Calculated properties

Within GGA-PBEsol, α-Ga2O3 (R-3c) (at 3 GPa) is found to have a calculated smallest direct gap of 3.075 eV. As measured, Ga2O3 (α (corundum), R-3c) at ambient pressure has a smallest direct gap of 5.3 eV.
Within GLLB-SC, Hf2TiS6 (P-3m1, trigonal) (biaxially strained by +1.6% in the (0001) plane, cell otherwise fixed) is found to have a calculated smallest direct gap of 1.025 eV.
Ca2ZnN2 (I4/mmm, tetragonal) was studied in HSE06@PBE, where its calculated smallest direct gap equals 2.026 eV. As measured, it has a smallest direct gap of 1.9 eV (crystalline Ca2ZnN2, powder).
Within HSE03, BN (P-6m2, hexagonal) ((0001) in-plane biaxial strain of -4.5%) is found to have a calculated smallest direct gap of 5.960 eV. Measurements on BN (hexagonal (h-BN), P63/mmc) find a smallest direct gap of 6.45 eV (film, doped, 300 K, photocurrent excitation spectroscopy).
α-Li2O (external pressure of 3 GPa) was studied in GW (G0W0 from LDA), where its calculated smallest direct gap equals 8.515 eV.
Within HSE, rock-salt CaSe (+3% [001] uniaxial strain, lateral dimensions fixed) is found to have a calculated smallest direct gap of 3.999 eV. In experiments on unstrained CaSe (Fm-3m), the smallest direct gap is 4.9 eV (at an unstated temperature).
Within PBE+D3(BJ), ordered AlP0.5As0.5 (R3m, rhombohedral) ((0001) in-plane biaxial strain of +1.5%) is found to have a calculated smallest direct gap of 1.973 eV.
alpha-GaPO4 (P3_121, trigonal) was studied in DFT-LDA, where its calculated smallest direct gap equals 4.385 eV. Measurements on GaPO4 (P3121) find a band gap of 7.1 eV.
NaHF2 (I4/mcm) was studied in GW (G0W0 from PBE), where its calculated smallest direct gap equals 11.40 eV.
Within GGA-PBEsol, Ga2ScInN4 (R-3m, rhombohedral) is found to have a calculated smallest direct gap of 1.833 eV.
Within GW (G0W0 from PBE), GaBNP (P3m1) is found to have a calculated smallest direct gap of 1.455 eV.
Within GLLB-SC, ordered Sc0.25Al0.75N (Cm, monoclinic) (biaxially strained by +2% in the (100) plane, cell otherwise fixed) is found to have a calculated smallest direct gap of 5.517 eV.
Within GW (G0W0 from PBE), zinc-blende AlAs (F-43m, cubic) (under uniaxial strain of +2.25% in the [111] direction) is found to have a calculated smallest direct gap of 2.488 eV. Experiment gives unstrained AlAs (zincblende, F-43m) a smallest direct gap of 3.14 eV (300 K, transmission).
A freestanding sheet of MoS2 (180°-twisted bilayer, S-on-S stacking) was studied in HSE, where its calculated smallest direct gap equals 2.413 eV.
B2AsSb (R3m, rhombohedral) was studied in DFT-LDA, where its calculated smallest direct gap equals 1.564 eV.
TlYSe2 (I4/mcm, tetragonal) was studied in GGA-PBEsol, where its calculated smallest direct gap equals 0.976 eV.
YScAlN3 (P3m1, trigonal) was studied in PBE0, where its calculated smallest direct gap equals 3.310 eV.
Within GW (G0W0 from LDA), rock-salt MgSe (Fm-3m, cubic) (external pressure of 1.5 GPa) is found to have a calculated smallest direct gap of 3.757 eV. Measurements on MgSe (zinc blende, F-43m) at ambient pressure find a band gap of 4.05 eV (300 K).
Within HSE, ScNiSb (F-43m) (on the lattice of LuNiSb) is found to have a calculated smallest direct gap of 1.476 eV and a largest spin moment on one atom of 0.000 μB.
Na2GeO3 (Cmc2_1, orthorhombic) was studied in DFT-LDA, where its calculated smallest direct gap equals 3.228 eV.
ordered In0.5Ga0.5Se (R3m, rhombohedral) (+3.6% [11-20] uniaxial strain, lateral dimensions fixed) was studied in PBE+D3(BJ) (remark: doubtful: the gap is so narrow that the bands may be crossed or inverted), where its calculated smallest direct gap equals 0.151 eV.
A freestanding sheet of CdCl2 (2L, parallel orientation, Cl eclipsing Cl) was studied in rev-vdW-DF2, where its calculated smallest direct gap equals 3.614 eV.
SiGe (I-4m2) (-0.8% biaxial strain in the (001) plane) was studied in GFN1-xTB (tight binding), where its calculated smallest direct gap equals 0.440 eV.
Within WC, T2-MgAl2C2 (P-3m1, trigonal) (under uniaxial strain of -2% in the [11-20] direction) is found to have a calculated smallest direct gap of 2.801 eV.